Calculated properties

| Crystal | Space group | Functional | Result | lab value |
|---|---|---|---|---|
| orthorhombic Ba2 Hf1 Mn1 Te5 | Cmc21 | DFT-r2SCAN | Neel temperature 20 K; mean field temperature 107 K; Curie Weiss temperature -105 K; magnon bandwidth 12 meV; fastest magnon speed 7.7 km/s | - |
| zinc-blende MnSe | F-43m | DFT-r2SCAN | Neel temperature 94 K; mean field temperature 249 K; Curie Weiss temperature -708 K; magnon bandwidth 38 meV | Néel temperature = 110 K (zincblende), Curie-Weiss temperature = -444 K (β, zincblende) |
| monoclinic Gd1 Mo1 O5 | P21/c | DFT-r2SCAN | Neel temperature 1.0 K; mean field temperature 3.6 K; Curie Weiss temperature -3.6 K; magnon bandwidth 0.26 meV; fastest magnon speed 0.11 km/s | - |
| triclinic Mn3(SeO3)3·H2O | P-1 | r2SCAN+U | Neel temperature 8.4 K; mean field temperature 27 K; Curie Weiss temperature -41 K | Néel temperature = 15 K (roughly, by magnetic susceptibility and neutron diffraction), Curie-Weiss temperature = -52 K (from a fit above 100 K, by magnetic susceptibility) |